Simulation summary

With DFT-PBEsol, we obtain for A15 V$_{3}$Ge an a-axis lattice constant of 4.703 Å, a D$_{calc}$ of 7.196 g/cc and a mean nearest-neighbour distance of 2.421 Å. In the lab, it shows a = 4.783 Å (Cr3Si type).

Calculations on VMoS$_{2}$Se$_{2}$ [P3m1] with PBE+D3(BJ) yield an a-axis lattice constant of 3.220 Å and a unit cell dimension c of 12.08 Å.

With DFT-PBEsol, we obtain for rock-salt RbBr [Fm-3m] an a-axis lattice constant of 6.842 Å, a D$_{calc}$ of 3.429 g/cc, a mean nearest-neighbour distance of 3.421 Å and a mean bond length at the Br site for 6-fold coordination of 3.421 Å. Measurements on RbBr (Fm-3m) find a = 6.85 Å (rock-salt, 298 K) and a density of 3.36 g/cm³.

With DFT-PBEsol, we obtain for orthorhombic RuSrO$_{3}$ an a-axis lattice constant of 5.515 Å, a unit-cell parameter b of 7.821 Å, a unit cell dimension c of 5.534 Å, a D$_{calc}$ of 6.586 g/cc, a mean nearest-neighbour distance of 2.080 Å and a min. Ru–1NN distance of 1.982 Å. Experimentally, RuSrO3 (Pnma) has a = 5.53, b = 5.57, c = 7.85 Å (orthorhombic GdFeO3-type perovskite, 300 K, Pbnm setting, on the paper's own axes) and a density of 6.484 g/cm³ (orthorhombic).

Calculations on ordered Mg$_{0.5}$Zn$_{0.5}$O [P3m1] with DFT-PBEsol yield an a-axis lattice constant of 3.267 Å, a unit cell dimension c of 5.130 Å, a D$_{calc}$ of 4.261 g/cc and a mean nearest-neighbour distance of 1.973 Å.

Calculations on NbSiAs [P4/nmm] (at 6 GPa) with DFT-PBEsol yield an a-axis lattice constant of 3.435 Å, a unit cell dimension c of 7.794 Å, a D$_{calc}$ of 7.075 g/cc, a mean nearest-neighbour distance of 2.567 Å, a min. Nb–1NN distance of 2.626 Å and a largest Nb–ligand distance in the first coordination shell of 2.770 Å. Experimentally, NbSiAs (P4/nmm) at ambient pressure has a = 3.491, c = 7.899 Å (diffraction).

With DFT-PBEsol, we obtain for hexagonal WC an a-axis lattice constant of 2.898 Å, a unit cell dimension c of 2.828 Å, a D$_{calc}$ of 15.81 g/cc, a mean nearest-neighbour distance of 2.191 Å and a mean bond length at the W site for 6-fold coordination of 2.191 Å. Experimentally, it has a = 2.906, c = 2.839 Å (δ-WC, hexagonal, 298 K) and a density of 15.7 g/cm³ (α, hexagonal, 293 K).

Calculations on GeSiC2 [R3m] (+3% biaxial strain in the (0001) plane) with DFT-PBEsol yield an a-axis lattice constant of 3.242 Å, a unit cell dimension c of 16.07 Å, a D$_{calc}$ of 4.250 g/cc, a mean nearest-neighbour distance of 1.789 Å, a min. Si–1NN distance of 1.976 Å and a largest Si–ligand distance in the first coordination shell of 1.976 Å.

Calculations on ordered Ta$_{0.5}$Nb$_{0.5}$C [P$\bar{6}$m2] with DFT-PBEsol yield an a-axis lattice constant of 3.026 Å, a unit cell dimension c of 5.716 Å, a D$_{calc}$ of 10.91 g/cc and a mean nearest-neighbour distance of 2.255 Å.

With DFT-PBE, we obtain for Ga$_{2}$InNi$_{6}$Mn$_{3}$ [P$\bar{3}$m1] an a-axis lattice constant of 4.154 Å, a unit cell dimension c of 10.27 Å, a D$_{calc}$ of 8.346 g/cc, a mean nearest-neighbour distance of 2.485 Å and a shortest interatomic contact of 2.446 Å.

Calculations on D022 Ga$_{3}$Nb with DFT-PBEsol yield an a-axis lattice constant of 3.773 Å, a unit cell dimension c of 8.677 Å, a D$_{calc}$ of 8.120 g/cc and a mean nearest-neighbour distance of 2.668 Å. When it is measured, a = 3.803 Å.

With DFT-PBEsol, we obtain for B2 AlRu [Pm$\bar{3}$m] (at 3 GPa) an a-axis lattice constant of 2.962 Å, a D$_{calc}$ of 8.180 g/cc, a mean nearest-neighbour distance of 2.565 Å, a min. Al–1NN distance of 2.565 Å, a largest Al–ligand distance in the first coordination shell of 2.565 Å and a ΔV/V$_{0}$ of -1.310 %. As measured, AlRu (Pm-3m) at ambient pressure has a = 2.992 Å (quoted from Fleischer et al.). As measured, AlRu (CsCl type (B2), Pm-3m) at ambient pressure has a density of 7.87 g/cm³ (theoretical density).